Task: estimate the Boltzmann equation in r²SCAN result for delafossite CuYO2 in R-3m (temperature: 300, grain: 20).
Answer: mean lattice thermal conductivity at 300 K by the Boltzmann equation in r2SCAN 20.07 W/(m K), lattice thermal conductivity in its worst direction at 300 K by the Boltzmann equation in r2SCAN 18.30 W/(m K), ratio of the best direction's lattice thermal conductivity to the worst's at 300 K by the Boltzmann equation in r2SCAN 1.29, mean width of the phonons, as a share of their frequency, at 300 K by the Boltzmann equation in r2SCAN 1.8 %, share of the lattice thermal conductivity that is tunnelling between modes at 300 K by the Boltzmann equation in r2SCAN 1 % and lattice thermal conductivity in r2SCAN at 300 K in grains of 20 nm 5.2 W/(m K)

Task: estimate the Boltzmann equation in r²SCAN result for calcite-type scandium borate (temperature: 300, grain: 20).
Answer: mean lattice thermal conductivity at 300 K by the Boltzmann equation in r2SCAN 17.94 W/(m K), lattice thermal conductivity in its worst direction at 300 K by the Boltzmann equation in r2SCAN 17.18 W/(m K), ratio of the best direction's lattice thermal conductivity to the worst's at 300 K by the Boltzmann equation in r2SCAN 1.07, mean width of the phonons, as a share of their frequency, at 300 K by the Boltzmann equation in r2SCAN 1.1 %, share of the lattice thermal conductivity that is tunnelling between modes at 300 K by the Boltzmann equation in r2SCAN 2 % and lattice thermal conductivity in r2SCAN at 300 K in grains of 20 nm 7.5 W/(m K)
Measurements on it find a thermal conductivity of 23 W/(m K) (along c, 300 K, absolute steady-state longitudinal heat flow).

Q: What does Boltzmann equation in r²SCAN give for orthorhombic PbTeS3 in P212121 (temperature: 300)?
A: The mean lattice thermal conductivity at 300 K by the Boltzmann equation in r2SCAN is 0.41 W/(m K).

Task: estimate the Boltzmann equation in r²SCAN result for tetragonal TiCu2K2S4 in P42/mcm.
Answer: mean lattice thermal conductivity at 300 K by the Boltzmann equation in r2SCAN 1.85 W/(m K)

Task: estimate the Boltzmann equation in r²SCAN result for orthorhombic AuLaO3 in Pnma (temperature: 300).
Answer: mean lattice thermal conductivity at 300 K by the Boltzmann equation in r2SCAN 4.13 W/(m K)